Calculated properties

hexagonal Hf6AlSn2 (#189) by r²SCAN → Hf 5d orbital occupancy per atom 3.1, centre of gravity of the occupied Hf 5d states with respect to the Fermi energy -1.49 eV, Al 3p orbital occupancy per atom 2.5, centre of gravity of the occupied Al 3p states with respect to the Fermi energy -2.20 eV, Sn 5s orbital occupancy per atom 1.3, centre of gravity of the occupied Sn 5s states with respect to the Fermi energy -7.97 eV
trigonal NaAlVCl6 (#163) by r2SCAN+U → Al quadrupolar coupling constant CQ (absolute value) 0.161 MHz, frequency of the uppermost Al NQR line 0.048 MHz, EFG tensor eigenvalue Vzz for V 0.45 ×10²¹ V/m², η of the EFG at V 0.01, V quadrupolar coupling constant CQ (absolute value) 0.566 MHz, frequency of the uppermost V NQR line 0.121 MHz
rhombohedral BiScS3 (#161) by r²SCAN → spontaneous polarization 64.9 μC/cm2, switching energy barrier ΔE (upper limit) 147 meV per atom, potential-well depth of the polar phase (upper limit) 147 meV per atom, ideal polarisation reversal field (upper limit) 26.5 MV/cm, E_nonpolar − E_polar 147 meV per atom
tetragonal SrGaAlS4 (#125), magnesium-on-gallium substitution, in the growth limit that most favours this defect by r2SCAN with HSE06 band edges (remark: further charges may be stable) → E_form at the VBM (q = +1) 1.49 eV, E_form at the VBM (q = 0) 1.32 eV, E_form at the VBM (q = -1) 2.13 eV
tetragonal WCoRu2 (#123) by r²SCAN → CIELAB lightness L* 86, CIELAB red-green coordinate a* 1, CIELAB yellow-blue coordinate b* 1, chroma C* 1
monoclinic ScAu5 (#12) by PET-MAD-S 1.6 (machine-learned potential) (remark: without LO-TO splitting) → highest phonon wavenumber at q = 0 (without LO–TO splitting) 205 cm⁻¹
trigonal BaCoV2O8 (#147) by r2SCAN+U → EFG tensor eigenvalue Vzz for Ba -4.32 ×10²¹ V/m², η of the EFG at Ba 0.00, Ba quadrupolar coupling constant CQ (absolute value) 24.7 MHz, frequency of the uppermost Ba NQR line 12.3 MHz, EFG tensor eigenvalue Vzz for Co 14.2 ×10²¹ V/m², η of the EFG at Co 0.00
rhombohedral Sr3MgPtO6 (#167) by r2SCAN shifted to the HSE06 gap → long-wavelength refractive index 2.00, high-frequency dielectric constant 4.02, index of refraction at 589 nm 2.05, long-wavelength Δn 0.064, Δn at 589 nm 0.072, Abbe number (νd) 32
orthorhombic Ca3CrN4 (#61) by r²SCAN → average net Bader charge per Ca atom 1.49 e, average net Bader charge per Cr atom 1.74 e, average net Bader charge per N atom -1.55 e
Cd2Co3O8 (P-1) by r2SCAN+U → hole effective mass at 14° from the normal to the ac plane 1.7 m_0, hole effective mass mh* at 21° from the (001) normal 2.9 m_0, hole band mass in a direction inclined at 14° to [100] 14 m_0
monoclinic PtGeTe4 (#12) by r2SCAN+rVV10 → vertical distance between the top and bottom atoms of a layer 3.20 Å, center-to-center distance between adjacent layers in the bulk 5.57 Å, shortest interatomic distance between layers 3.32 Å
monoclinic Sr3CaSn4O12 (#6) by r²SCAN → Sr RMS displacement per axis at 298 K 0.079 Å, Ca RMS displacement per axis at 298 K 0.093 Å, Sn RMS displacement per axis at 298 K 0.053 Å, O RMS displacement per axis at 298 K 0.085 Å
trigonal Ti2Sn3C5 (#156) by r²SCAN → computed energy gap 1.1 eV
rhombohedral YBiTe3 (#160) by r²SCAN → ordinary refractive index 3.799, refractive index for polarisation parallel to the c-axis 3.280
Gd2S3-type Y2O3 (Pnma) by r²SCAN → dν/dP of the highest-wavenumber mode 4.3 cm-1/GPa, mode Grüneisen parameter of the highest-frequency phonon 1.10, lowest Grüneisen parameter among modes from 50 cm-1 upward 0.61, bulk modulus B 153 GPa [expt.: Y2O3 (C-type cubic bixbyite, Ia-3): bulk modulus = 147 GPa (powder, high-pressure XRD)]
Na6Ba3Zr26N39 (P3) by a learned potential, on a structure that the potential relaxed and DFT didn't → V_MLIP (MLIP-relaxed geometry, not DFT-relaxed) 14.33 Å³/atom, energy of formation ΔEf from a machine-learned interatomic potential at the geometry optimized with that potential rather than DFT -1.507 eV per atom, MLIP energy above competing phases (MLIP-relaxed structure, no DFT relaxation) 44 meV per atom